First-principles data

Formula	Space group	Case	Method	Result	expt.
AcCl6Na3	P21/c, monoclinic	-	HSE06	volume per atom 29 Å3/atom	-
I4SnTl2	Pbam, orthorhombic	-	HSE06	calculated direct band gap 2.78 eV	-
In2MgP4Sn	P-42m, tetragonal	-	r2SCAN+rVV10	mass per unit volume 4.11 g/cc; formation energy ΔE_cp relative to the most competing phases 10 meV/atom; atomization energy per atom 3.46 eV per atom	-
BiO8V2Y	I-4, tetragonal	-	r²SCAN	maximum thickness-mode coupling k_t² for longitudinal bulk acoustic waves 0.4 %; highest longitudinal piezoelectric charge constant 5.7 pC/N; highest longitudinal piezoelectric stress constant 0.56 C/m²; highest e31,f of a substrate-clamped film 1.07 C/m²; maximum piezoelectric voltage constant g_33 16.5 mV m/N; maximum energy harvesting figure of merit e31,f²/ε 3.4 GPa	-
NbW3	Ama2, orthorhombic	-	PET-MAD-S 1.6 (machine-learned potential)	G_VRH 105.0 GPa; VRH-averaged elastic modulus E 271.4 GPa; Poisson's ratio (Voigt–Reuss–Hill average) 0.292; longitudinal acoustic velocity (polycrystalline average) 4.724 km/s; transverse elastic wave velocity in the polycrystal 2.558 km/s; Θ_D (elastic) 332.7 K	-
W2IrCu	Pmm2	-	SevenNet-l3i5 (machine-learned potential)	volume per atom 15 Å3/atom	-
magnesite (MgCO3)	R-3c	-0.8% biaxial strain in the (10-10) plane	PBEsol	calculated smallest valence-to-conduction band gap at the same k-point 5.577 eV	-
CeIrN	P42/mmc, tetragonal	-	r²SCAN	enthalpy of formation -1.0 eV per atom	-
CaZnBeN2	P3m1	-	DD-RSH-CAM with spin-orbit coupling	calculated E_g 3.5 eV	-
ordered Hg0.5Zn0.5Se	P3m1, trigonal	-	LDA	enthalpy of formation -0.4 eV per atom	-
Na2MnIrO6	R3	transition: Néel	r2SCAN linear response, mean field	T_N^MFA (linear response) 529 K	-
CuAlCl4	Pna21	-	r2SCAN+rVV10	volume per atom 23 Å3/atom	volume = 25.06 Å³/atom (293 K, diffraction)
CeTh3	Pm-3m, cubic	(111) surface	PBE	surface energy γ 1.1 J/m2	-
Ru7Sn4Ti4	P-43m, cubic	-	r²SCAN	volume per atom 16 Å3/atom	-
LiSbSeS	Cc	-	HSE06	calculated direct band gap 0.98 eV; bandgap calculated with spin–orbit coupling (SOC) 0.89 eV; mass per unit volume 4.12 g/cc; formation energy ΔE_cp relative to the most competing phases 40 meV/atom	-
cubic zinc telluride	-	-	PBEsol	volume per atom 28 Å3/atom	volume = 28.22 Å³/atom (diffraction)